First-principles data

FeRhCoGa(110) surface (#216), t_film = 8.2 Å; optPBE-vdW (remark: doubtful: it includes the strain energy of another functional's geometry); surface formation energy 1.9 J m-2
Cs4NaPbNS3 (#2); r2SCAN meta-GGA; mass density 4.02 g/cm^3; energy relative to competing phases 68 meV/atom; cohesive energy per atom 3.00 eV/atom
Co2Ni (#71); r2SCAN meta-GGA; abs. cross section per particle volume (small sphere in water, 400–700 nm) 13 μm²/μm³; abs. cross section per particle volume (small sphere in water, 700–1350 nm) 3.4 μm²/μm³
Zr2SnC MAX phase; r2SCAN meta-GGA; mean phonon frequency ⟨ω⟩ for Zr atoms 193 cm-1; mean phonon frequency ⟨ω⟩ for Sn atoms 111 cm-1; mean phonon frequency ⟨ω⟩ for C atoms 525 cm-1
CdIn2GeN4 (#121); HSE06+D3; calculated band gap 1.3 eV
LaNiOs (#74); r2SCAN meta-GGA; optical dielectric constant (real part, 633 nm) 0.22; imaginary part of the relative permittivity at 633 nm 26
AuTiS2 (R-3m); r2SCAN meta-GGA; Im ε_inter at ħω = 3 eV 5.2; Im ε_inter at ħω = 5 eV 9.3
BaYAgTeSe2 (#63); r2SCAN with spin–orbit coupling; thermopower S (undoped, T = 600 K) 100 μV/K; thermopower S (undoped, T = 900 K) 17 μV/K
ZrNbP (#139); DFT (PBEsol); volume per atom 17 Å3/atom [experiment: ZrNbP (Pnma): volume 17.08 Å³/atom (diffraction)]
SrNi2Rh (#166); r2SCAN meta-GGA; optical dielectric constant (real part, 633 nm) -6.3; imaginary part of the relative permittivity at 633 nm 14
CsRb3Pt2Sb4 (#38); DFT (PBEsol); calculated direct band gap 0.542 eV
Sc4Pt3Ge (#166); r2SCAN meta-GGA; Im ε_inter at ħω = 3 eV 9.1; Im ε_inter at ħω = 5 eV 15
R-3c ZnCO3(10-14) on Fm-3m CdO(100); r2SCAN+rVV10 with HSE06 band edges; valence band lineup (ZnCO3 measured from CdO) -1.89 eV; conduction band lineup (ZnCO3 measured from CdO) 3.07 eV
Co3Al (#63); r2SCAN with spin–orbit coupling; magnetocrystalline anisotropy energy per unit volume 0.24 MJ/m³; magnetocrystalline anisotropy energy 0.023 meV per magnetic atom; μ₀H_a 0.48 T; κ (magnetic hardness) 0.44; theoretical limit of the magnetic energy product (BH)_max 299 kJ/m³; spin-only saturation magnetization μ₀M_s 1.26 T
RbKH2I4 (#97), +3% strain along [100], no Poisson relaxation; HSE06 hybrid DFT; calculated band gap 4.6 eV
LaSiBO5 stillwellite(10-10) surface (#144), terminated by O over O, LaSi (out of LaSiO) and O, from the bulk band edges; r2SCAN meta-GGA; surface IP 7.4 eV